Calculated properties

formula	symmetry	system	functional	remark	formation energy per atom [eV/atom]	experiment
orthorhombic ZrFe10Si2	Immm	-	DFT-r2SCAN	-	-0.21	-
monoclinic CaNiGe	C2/m	-	DFT-r2SCAN	-	-0.56	-
brucite Mg(OH)2	P-3m1	-	DFT-PBEsol	-	-1.80	formation enthalpy -1.942 eV/atom (brucite, 298 K)
MgSnP2O8	C2/m	-	r²SCAN+rVV10	-	-2.48	-
trigonal YCuTe2	P3m1	-	r²SCAN+rVV10	-	-1.05	-
tetragonal Hf8N5	P-4m2	-	DFT-r2SCAN	-	-1.48	-
trigonal ZrTe2	P-3m1	-	vdW-DF3-opt2	-	-0.89	formation enthalpy -294.1 kJ/mol (powder, 298.15 K, fluorine combustion calorimetry)
FeCo2Ni2Zn	P4/mmm	-	DFT-r2SCAN	-	-0.09	-
CaZn2F6	C2/m	-	DFT-r2SCAN	-	-3.10	-
monoclinic KCe(NH2)4	C2/c	-	DFT-r2SCAN	-	-0.57	-
Zr2ZnGa	P4/mmm	-	DFT-r2SCAN	-	-0.45	-
monoclinic GeIrF8	Cc	-	r²SCAN+rVV10	-	-2.08	-
BiO2	P42/mnm	started as Imma	DFT-HSE06	doubtful: it includes the strain energy of another functional's geometry	-0.83	-
β-BBO (BaB2O4)	-	-	DFT-r2SCAN	-	-2.89	-
rhombohedral CsUO2(NO3)3	R-3c	-	DFT-r2SCAN	-	-1.29	-
C15 ZrCo2	Fd-3m	-	DFT-HSE06	doubtful: it includes the strain energy of another functional's geometry	0.23	formation enthalpy -107 kJ/mol (298 K, direct synthesis calorimetry)